DFT results

- cubic Mg₂C (Fm3̄m, no. 225): DFT (PBEsol) bulk modulus 96 GPa [measured: bulk modulus 87 GPa (cubic)]
- cubic HfSi (F4̄3m, no. 216): HSE06+D3 electronic permittivity 17.58, lowest optical vibration at Γ 318 cm⁻¹, highest vibration at Γ, with the longitudinal shift 370 cm⁻¹
- Ni2TiTe3 (P21/m): r2SCAN+rVV10 exfoliation energy 23.7 meV/Å², exfoliation energy 80 meV/atom, layer states at Fermi level 0.54 per eV per atom, layer work function 4.86 eV, layer net moment 0.98 μB per formula unit
- orthorhombic CuLaSrS₃ (Cmcm, no. 63), under uniaxial strain of +0.8% in the [010] direction: HSE06 hybrid DFT calculated smallest direct gap 2.566 eV [measured: unstrained CuLaSrS3 (alloy, Pnma): band gap 1.86 eV (diffuse reflectance)]
- triclinic Fe₃Ba₂HP₆O₂₂ (P1̄, no. 2): r2SCAN+U net magnetic moment 0.0 μB per atom
- hexagonal Ti₂Se (P6₃/mmc, no. 194), in the Zr₂Se lattice: DFT (PBEsol) lowest optical phonon at the zone centre (negative if imaginary) 74.52 cm⁻¹
- monoclinic C₁₀H₁₀N₂NiS₈ (P2₁/c, no. 14): r2SCAN+rVV10 shifted to the HSE06 gap refractive index at long wavelengths 3.41, electronic permittivity 11.7, refractive index at 589 nm 2.09, birefringence at long wavelengths 1.797, birefringence at 589 nm 0.569, onset of direct absorption at 1 per μm 0.62 eV
- orthorhombic Rh₂Ni₂La₃Ge₄ (Immm, no. 71): r2SCAN meta-GGA wavelength (dip in reflectance) 560 nm, reflectance (dip in reflectance) 43 %